Calculated properties

PBEsol predicts that Sc2AlN3 (I4/mmm, no. 139) has an entropy at 298.15 K of 92.76 J/(mol K).
PBEsol predicts that Hf2NbC2N (I4mm) has a lowest optical phonon at the zone centre (negative if imaginary) of 134.8 cm⁻¹, a mean linear thermal expansion coefficient at 300 K of 5.878 10⁻⁶/K, a mean Grüneisen parameter at 300 K of 1.828, a heat capacity at constant pressure at 300 K of 115.74 J/(mol K) and an entropy at 298.15 K of 121.08 J/(mol K).
a learned potential, harmonic, at constant volume, on a structure that the potential relaxed and DFT didn't gives Sr4Cu8P15 (C2/c, no. 15) (element: Sr) a harmonic heat capacity at 298 K by a learned potential of 602 J/(mol K).
PET-MAD, harmonic (on a structure that the potential relaxed and DFT didn't) predicts that SrRhN (P4_2/mmc, no. 131) (element: N) has a ratio of the lowest phonon gap's upper edge to its lower (1 if there is no gap) by a learned potential of 1.08, a zero-point energy by a learned potential of 50.9 meV per atom, a vibrational entropy at 298 K by a learned potential of 87.9 J/(mol K), a harmonic heat capacity at 298 K by a learned potential of 62.4 J/(mol K), a mean frequency of N's vibrations by a learned potential of 538 cm⁻¹ and a root-mean-square displacement of N along one axis at 298 K by a learned potential of 0.089 Å.
PET-OMAD-S (machine-learned potential) predicts that scheelite-type strontium molybdate(VI) (SrMoO4) (I4_1/a, no. 88) has a lowest optical phonon at the zone centre (negative if imaginary) of 89.73 cm⁻¹, a mean linear thermal expansion coefficient at 300 K of 12.60 10⁻⁶/K, a mean Grüneisen parameter at 300 K of 1.165, a heat capacity at constant pressure at 300 K of 117.24 J/(mol K) and an entropy at 298.15 K of 138.18 J/(mol K). Experiment gives it a linear thermal expansion coefficient of 11.5 10⁻⁶/K (powder, 298 to 1273 K, high-temperature X-ray diffraction), a Grüneisen parameter of 0.995 (298 K, Hill average from single-crystal elastic constants, ultrasonic pulse), a heat capacity of 116.7 J/(mol K) (298.15 K, low-temperature calorimetry) and a standard entropy of 128.9 J/(mol K) (tetragonal, 298 K).
PBEsol gives hcp metallic silver (Ag) (P6_3/mmc, no. 194) a lowest optical phonon at the zone centre (negative if imaginary) of 69.55 cm⁻¹, a mean linear thermal expansion coefficient at 300 K of 16.76 10⁻⁶/K, a thermal expansion coefficient across the c axis at 300 K of 15.75 10⁻⁶/K, a thermal expansion coefficient along the c axis at 300 K of 18.79 10⁻⁶/K, a mean Grüneisen parameter at 300 K of 2.448 and a heat capacity at constant pressure at 300 K of 25.38 J/(mol K). Experiment gives Ag (Fm-3m) a linear thermal expansion coefficient of 20 10⁻⁶/K (approximate), a linear thermal expansion coefficient of 19.7 10⁻⁶/K, a linear thermal expansion coefficient of 19.1 10⁻⁶/K (99.95 wt% min purity) and a heat capacity of 25.5 J/(mol K) (293 K). Experiment gives Ag (close-packed, Fm-3m) a Grüneisen parameter of 2.4.
a learned potential, quasi-harmonic to first order, at constant pressure, on a structure that the potential relaxed and DFT didn't predicts that Zr5Ir3H (P6_3/mcm, no. 193) has a heat capacity at constant pressure at 300 K by a learned potential of 207.0 J/(mol K).
PET-MAD, harmonic (on a structure that the potential relaxed and DFT didn't) predicts that BaGeWN4 (I-4) has a ratio of the lowest phonon gap's upper edge to its lower (1 if there is no gap) by a learned potential of 1.05, a zero-point energy by a learned potential of 71.4 meV per atom, a vibrational entropy at 298 K by a learned potential of 163.1 J/(mol K) and a harmonic heat capacity at 298 K by a learned potential of 128.8 J/(mol K).
r2SCAN, harmonic, at constant volume gives full-Heusler HfMnRh2 a harmonic heat capacity at 298 K by r2SCAN of 94.8 J/(mol K).
a learned potential, harmonic, on a structure that the potential relaxed and DFT didn't gives ScMoO4 (C2/m) a ratio of the lowest phonon gap's upper edge to its lower (1 if there is no gap) by a learned potential of 1, a zero-point energy by a learned potential of 72.6 meV per atom and a vibrational entropy at 298 K by a learned potential of 100.8 J/(mol K).
PBEsol gives MgCdTe2 (P-4m2, no. 115) a mean Grüneisen parameter at 300 K of 0.414, a heat capacity at constant pressure at 300 K of 95.80 J/(mol K) and an entropy at 298.15 K of 172.80 J/(mol K).
PBEsol, harmonic gives Pd5InP (P4/mmm) a ratio of the lowest phonon gap's upper edge to its lower (1 if there is no gap) by PBEsol of 1.27, a zero-point energy by PBEsol of 30.6 meV per atom, a vibrational entropy at 298 K by PBEsol of 238.0 J/(mol K) and a harmonic heat capacity at 298 K by PBEsol of 164.5 J/(mol K).
PET-OMAD-S (machine-learned potential) gives CsLuS2 (R-3m) a lowest optical phonon at the zone centre (negative if imaginary) of 52.30 cm⁻¹, a mean linear thermal expansion coefficient at 300 K of 12.59 10⁻⁶/K, a thermal expansion coefficient across the c axis at 300 K of 1.557 10⁻⁶/K, a thermal expansion coefficient along the c axis at 300 K of 34.66 10⁻⁶/K, a mean Grüneisen parameter at 300 K of 1.091 and a heat capacity at constant pressure at 300 K of 96.64 J/(mol K).
PBEsol gives zircon-type yttrium(III) phosphate (YPO4) a mean linear thermal expansion coefficient at 300 K of 4.630 10⁻⁶/K, a thermal expansion coefficient across the c axis at 300 K of 4.338 10⁻⁶/K, a thermal expansion coefficient along the c axis at 300 K of 5.215 10⁻⁶/K, a mean Grüneisen parameter at 300 K of 0.847, a heat capacity at constant pressure at 300 K of 100.62 J/(mol K) and an entropy at 298.15 K of 93.54 J/(mol K). When it is measured, the linear thermal expansion coefficient is 5.7 10⁻⁶/K (zircon, 298 to 1273 K, dilatometer), the linear thermal expansion coefficient is 5.9 10⁻⁶/K (zircon, along c, 293 to 793 K, high-temperature XRD), the heat capacity is 103.81 J/(mol K) (298 K) and the standard entropy is 93.84 J/(mol K) (298.15 K, experimental value quoted from Gavrichev et al. 2010).
harmonic phonons (r2SCAN+U, with PBEsol+U's Born charges) gives layered Li2MnO3 a ratio of the lowest phonon gap's upper edge to its lower (1 if there is no gap) by r2SCAN+U of 1, a zero-point energy by r2SCAN+U of 77.7 meV per atom, a vibrational entropy at 298 K by r2SCAN+U of 79.8 J/(mol K) and a harmonic heat capacity at 298 K by r2SCAN+U of 106.8 J/(mol K).
PBEsol predicts that purple plague (gold dialuminide) (AuAl2) has a lowest optical phonon at the zone centre (negative if imaginary) of 229.1 cm⁻¹, a mean linear thermal expansion coefficient at 300 K of 10.18 10⁻⁶/K, a mean Grüneisen parameter at 300 K of 1.663, a heat capacity at constant pressure at 300 K of 70.08 J/(mol K) and an entropy at 298.15 K of 90.33 J/(mol K).
PBEsol, harmonic gives TiAs (titanium monoarsenide) (Fm-3m, no. 225) a ratio of the lowest phonon gap's upper edge to its lower (1 if there is no gap) by PBEsol of 1.09, a zero-point energy by PBEsol of 34.2 meV per atom, a vibrational entropy at 298 K by PBEsol of 62.8 J/(mol K) and a harmonic heat capacity at 298 K by PBEsol of 46.4 J/(mol K).
PBEsol gives rock-salt zirconium(IV) carbide (ZrC) a mean linear thermal expansion coefficient at 300 K of 5.399 10⁻⁶/K, a mean Grüneisen parameter at 300 K of 1.562, a heat capacity at constant pressure at 300 K of 37.94 J/(mol K) and an entropy at 298.15 K of 33.06 J/(mol K). In the lab, it shows a linear thermal expansion coefficient of 6.82 10⁻⁶/K, a heat capacity of 9.13 cal/(mol K) (298.15 K) and a standard entropy of 33.32 J/(mol K) (298 K).
PBEsol gives LiYSe2 (R-3m, no. 166) an entropy at 298.15 K of 140.20 J/(mol K).
PBEsol gives PbFI (P4/nmm, no. 129) a lowest optical phonon at the zone centre (negative if imaginary) of 40.37 cm⁻¹, a mean linear thermal expansion coefficient at 300 K of 25.22 10⁻⁶/K, a mean Grüneisen parameter at 300 K of 0.697, a heat capacity at constant pressure at 300 K of 73.71 J/(mol K) and an entropy at 298.15 K of 138.63 J/(mol K).
PBEsol, quasi-harmonic to first order, at constant pressure gives tetragonal platinous oxide (PtO) a heat capacity at constant pressure at 300 K by PBEsol of 38.8 J/(mol K).
PET-OMat, quasi-harmonic to first order, at constant pressure (on a structure that the potential relaxed and DFT didn't) gives PaTc2Si (Fm-3m) a heat capacity at constant pressure at 300 K by a learned potential of 98.0 J/(mol K).
PET-OMAD-S (machine-learned potential) gives TiWN2 (P-6m2, no. 187) an entropy at 298.15 K of 60.84 J/(mol K).
PET-OMat, quasi-harmonic to first order, at constant pressure, on a structure that the potential relaxed and DFT didn't predicts that TbTa4C5 (R-3m, no. 166) has a heat capacity at constant pressure at 300 K by a learned potential of 193 J/(mol K).
PET-OMAD-S (machine-learned potential) gives NbRuSb half-Heusler a mean linear thermal expansion coefficient at 300 K of 6.797 10⁻⁶/K, a mean Grüneisen parameter at 300 K of 1.671, a heat capacity at constant pressure at 300 K of 71.04 J/(mol K) and an entropy at 298.15 K of 95.13 J/(mol K).
r2SCAN, harmonic predicts that ThB2C (Pmma, no. 51) has a ratio of the lowest phonon gap's upper edge to its lower (1 if there is no gap) by r2SCAN of 1.44, a zero-point energy by r2SCAN of 87.5 meV per atom and a vibrational entropy at 298 K by r2SCAN of 66.4 J/(mol K).
self-consistent phonons (a learned potential corrected by r2SCAN+rVV10, on DFT's structure as the potential relaxed it when warm) predicts that Cs2Te2 (Pbam, no. 55) (temperature: 300) has a vibrational entropy at 300 K by SCPH in a potential corrected to r2SCAN of 222.8 J/(mol K), a temperature from which it is stable by SCPH in a potential corrected to r2SCAN of 0.0 K and an anharmonicity σ, without zero-point motion, at 300 K by SCPH in a potential corrected to r2SCAN of 0.27.
PET-MAD corrected by r2SCAN+rVV10, by thermodynamic integration predicts that beta-anhydrous magnesium chloride (MgCl2) has a heat of fusion by a potential corrected by DFT of 45.6 kJ/mol, a change of volume on melting by a potential corrected by DFT of 22.3 % and a melting point of 1057 K. Experimentally, MgCl2 (R-3m) has a melting point of 987 K (value from Janz's molten salt tables).
PET-OMAD-S (machine-learned potential) gives Be (P63/mmc) a lowest optical phonon at the zone centre (negative if imaginary) of 466.2 cm⁻¹, a mean linear thermal expansion coefficient at 300 K of 12.83 10⁻⁶/K, a thermal expansion coefficient across the c axis at 300 K of 13.91 10⁻⁶/K, a thermal expansion coefficient along the c axis at 300 K of 10.67 10⁻⁶/K, a mean Grüneisen parameter at 300 K of 1.380 and a heat capacity at constant pressure at 300 K of 15.93 J/(mol K). When it is measured, the linear thermal expansion coefficient is 11.4 10⁻⁶/K (298 K, grade I-70A), the linear thermal expansion coefficient is 12.3 10⁻⁶/K (hcp, in the basal plane, 293 K), the linear thermal expansion coefficient is 11 10⁻⁶/K (along c, 291 to 593 K, X-ray diffraction), the Grüneisen parameter is 1.2 and the heat capacity is 16.4 J/(mol K) (grade I-70A).
PBEsol, harmonic predicts that HfGeTe (P4/nmm, no. 129) (element: Te) has a ratio of the lowest phonon gap's upper edge to its lower (1 if there is no gap) by PBEsol of 1, a zero-point energy by PBEsol of 26.0 meV per atom, a vibrational entropy at 298 K by PBEsol of 109.5 J/(mol K), a mean frequency of Te's vibrations by PBEsol of 135 cm⁻¹, a mean force constant of Te by PBEsol of 145 N/m and a root-mean-square displacement of Te along one axis at 0 K by PBEsol of 0.0329 Å.
PBEsol gives LT-TiPtGe (at 6 GPa) a lowest optical phonon at the zone centre (negative if imaginary) of 212.1 cm⁻¹, a mean linear thermal expansion coefficient at 300 K of 5.859 10⁻⁶/K, a mean Grüneisen parameter at 300 K of 1.514, a heat capacity at constant pressure at 300 K of 69.15 J/(mol K) and an entropy at 298.15 K of 87.51 J/(mol K).
PET-OMAD, quasi-harmonic to first order, at constant pressure, on a structure that the potential relaxed and DFT didn't gives NaHgBi (P6_3mc, no. 186) a heat capacity at constant pressure at 300 K by a learned potential of 80.1 J/(mol K).